{"compound": "O7 P4 Se1", "space_group": "P-1", "method": "r2SCAN+rVV10", "electron effective mass me* at 4° from c [m0]": 0.72, "conduction-band effective mass along the bc-plane normal [m0]": 2.7, "electron mass parallel to the b-axis [m0]": 6.4}
{"compound": "Sr2CuRhO6", "space_group": "I4/m", "method": "r²SCAN", "local magnetic moment on Cu [μB]": 0.79, "local magnetic moment on Rh [μB]": 1.15}
{"compound": "Rb3NaTh2S6", "space_group": "C2/m", "system": "at 300 K", "method": "r2SCAN+rVV10", "phonon thermal conductivity [W m-1 K-1]": 1.6, "isotopically pure lattice thermal conductivity [W m-1 K-1]": 1.6, "lattice thermal conductivity at a grain size of 100 nm [W m-1 K-1]": 1.2, "lattice thermal diffusivity αL [mm²/s]": 1.2, "volumetric specific heat at constant volume [MJ/(m³ K)]": 1.35, "heat-capacity-weighted anharmonic linewidth-to-frequency ratio in percent": 2.4}
{"compound": "Br7 S1 V3", "space_group": "Cm", "method": "HSE06", "magnitude of the largest V magnetic moment within atomic spheres [μB]": 1.82}
{"compound": "Mg3Sn", "space_group": "P63/mmc", "system": "at 300 K", "method": "r²SCAN", "Λ_median of heat-carrying phonons [nm]": 4.4, "median speed of heat-carrying phonons [km s⁻¹]": 2.1, "thermal-conductivity-weighted median phonon lifetime [ps]": 2.3}
{"compound": "La3Cu4In2 intermetallic", "space_group": "C2/m", "method": "r²SCAN", "lanthanum 5d density of states at the Fermi energy per eV per lanthanum atom": 1.05, "lanthanum 4f density of states at the Fermi energy per eV per lanthanum atom": 0.10, "copper 3d density of states at the Fermi energy per eV per copper atom": 0.087, "indium 5s density of states at the Fermi energy per eV per indium atom": 0.035, "indium 5p density of states at the Fermi energy per eV per indium atom": 0.62}
{"compound": "zircon-type LaVO4", "system": "biaxially strained by +2.25% in the (001) plane", "method": "HSE06+BSE", "remark": "doubtful", "lowest direct exciton binding energy [eV]": 1.181, "EX (lowest bright state) [eV]": 4.047, "refractive index n at 589 nm with electron-hole interaction": 2.081}
{"compound": "sodium cobalt chloride (Na2Co3Cl8)", "space_group": "R-3m", "method": "r2SCAN+U shifted to the HSE06 gap", "direct optical absorption onset E_onset at 1 μm⁻¹ [eV]": 4.60, "theoretical absorption onset energy minus bandgap [eV]": 0.28, "direct optical absorption onset E_onset at 10 μm⁻¹ [eV]": 5.31, "direct optical absorption coefficient α at λ = 589 nm [per μm]": 0.00, "theoretical maximum power conversion efficiency of a 0.5 μm thick solar cell from direct absorption [%]": 0.0}
{"compound": "lanthanum ruthenium germanide (La7Ru2Ge2)", "space_group": "Imm2", "method": "r²SCAN", "ωp [eV]": 1.58, "RMS Fermi velocity [×10⁵ m/s]": 1.88, "electrical resistivity times electron MFP [×10⁻¹⁶ Ω m²]": 40.0, "minimum plasma frequency [eV]": 0.97, "maximum Drude plasma frequency [eV]": 2.10, "ρ0λ along the best axis [×10⁻¹⁶ Ω m²]": 23.8}
{"compound": "tetragonal germanium dioxide (100)/orthorhombic Si2CN4(100) heterojunction", "method": "r2SCAN+rVV10 with HSE06 band edges", "valence band step from Si2CN4 to GeO2 [eV]": -1.85, "conduction band step from Si2CN4 to GeO2 [eV]": -3.87}
{"compound": "C10H12FeN6O2PdS4", "space_group": "P-1", "method": "r2SCAN + SOC", "iron orbital moment m_orb for the [1 0.35 −0.43] spin direction [μB]": 0.045, "iron orbital moment m_orb for the [0.29 0.34 1] spin direction [μB]": 0.034}
{"compound": "Ge1 S2", "space_group": "P3121", "system": "biaxially strained by +1.5% in the (0001) plane", "method": "HSE06", "volume [Å^3/atom]": 24.2, "measured": "unstrained Ge1 S2 (I-42d): volume 22.88 Å³/atom (diffraction)"}
{"compound": "LiBS2O8", "space_group": "Pc", "method": "r2SCAN shifted to the HSE06 gap", "direct optical absorption onset E_onset at 1 μm⁻¹ [eV]": 9.27, "theoretical absorption onset energy minus bandgap [eV]": 0.75, "direct optical absorption onset E_onset at 10 μm⁻¹ [eV]": 10.11, "direct optical absorption coefficient α at λ = 589 nm [per μm]": 0.00, "theoretical maximum power conversion efficiency of a 0.5 μm thick solar cell from direct absorption [%]": 0.0}
{"compound": "Ge1 In2 Mg1 N4", "space_group": "I-42m", "method": "r²SCAN", "Mg RMS displacement per axis at 298 K [angstrom]": 0.075, "In RMS displacement per axis at 298 K [angstrom]": 0.068, "Ge RMS displacement per axis at 298 K [angstrom]": 0.060, "N RMS displacement per axis at 298 K [angstrom]": 0.072}
{"compound": "hafnium zirconium oxide (HfZrO4)", "space_group": "Pc", "system": "complex formed by a Sc dopant on a Hf site and a La dopant on a Zr site, atomically ordered alloy", "method": "r²SCAN", "metastable acceptor level (0/−1) above Ev [eV]": 0.52, "metastable double acceptor level (−1/−2) above Ev [eV]": 0.41}
{"compound": "As3 Ga4 Sb1", "space_group": "P-43m", "system": "C dopant on a Sb site", "method": "HSE06", "acceptor level (0/−1) above Ev [eV]": 0.03, "acceptor level (0/−1) below Ec [eV]": 0.81}
{"compound": "ScAl2N3", "space_group": "P3m1", "system": "at 16 GPa", "method": "r²SCAN", "length of lattice vector a [angstrom]": 3.110, "c-axis lattice parameter [angstrom]": 7.793, "crystallographic density Dx [g/cc]": 3.586, "mean nearest-neighbor separation [angstrom]": 1.877, "minimum distance from N to its nearest neighbors [angstrom]": 1.841, "longest N–X distance (X = first-shell neighbor) [angstrom]": 2.089}
{"compound": "lanthanum iron nitride (LaFeN2)", "space_group": "P3121", "system": "at 300 kelvin", "method": "r²SCAN", "intragrain lattice thermal conductivity along a for a grain size of 100 nm [W m-1 K-1]": 3.5, "intragrain lattice thermal conductivity along b for a grain size of 100 nm [W m-1 K-1]": 3.5, "intragranular κ_lat along the c axis (grain size 100 nm) [W m-1 K-1]": 4.8}
{"compound": "CaCr3(P2O7)2", "space_group": "P21/c", "method": "r2SCAN+U shifted to the HSE06 gap", "direct optical absorption onset E_onset at 1 μm⁻¹ [eV]": 3.73, "theoretical absorption onset energy minus bandgap [eV]": 0.10, "direct optical absorption onset E_onset at 10 μm⁻¹ [eV]": 6.72, "direct optical absorption coefficient α at λ = 589 nm [per μm]": 0.00, "theoretical maximum power conversion efficiency of a 0.5 μm thick solar cell from direct absorption [%]": 0.3}
{"compound": "strontium calcium ruthenium oxide (SrCa3Ru4O12)", "space_group": "Pm", "method": "r²SCAN", "net magnetic moment μ [Bohr magnetons per atom]": 0.40}
{"compound": "sodium lithium tantalum selenide (NaLiTa2Se4)", "space_group": "P-3m1", "method": "r²SCAN", "occupation n_5d per Ta atom": 4.1, "mean energy of the filled tantalum 5d states measured from the valence band edge [eV]": -3.24, "occupation n_4p per Se atom": 4.6, "mean energy of the filled selenium 4p states measured from the valence band edge [eV]": -4.49}
{"compound": "delafossite AgInO2", "system": "+2.4% uniaxial strain parallel to [1-100]", "method": "HSEsol", "lowest optical-branch frequency at the BZ center (negative for an imaginary mode) [cm-1]": 84.91}
{"compound": "Br3 Cl1 Cs2 Hg1", "space_group": "Immm", "method": "LDA", "remark": "without LO-TO splitting", "highest-frequency Γ mode without LO–TO splitting [cm-1]": 221}
{"compound": "V2Ni6Ir intermetallic", "space_group": "C2/m", "method": "r²SCAN", "average Bader volume of V [Å³]": 9.0, "average Bader volume of Ni [Å³]": 11.2, "average Bader volume of Ir [Å³]": 16.8}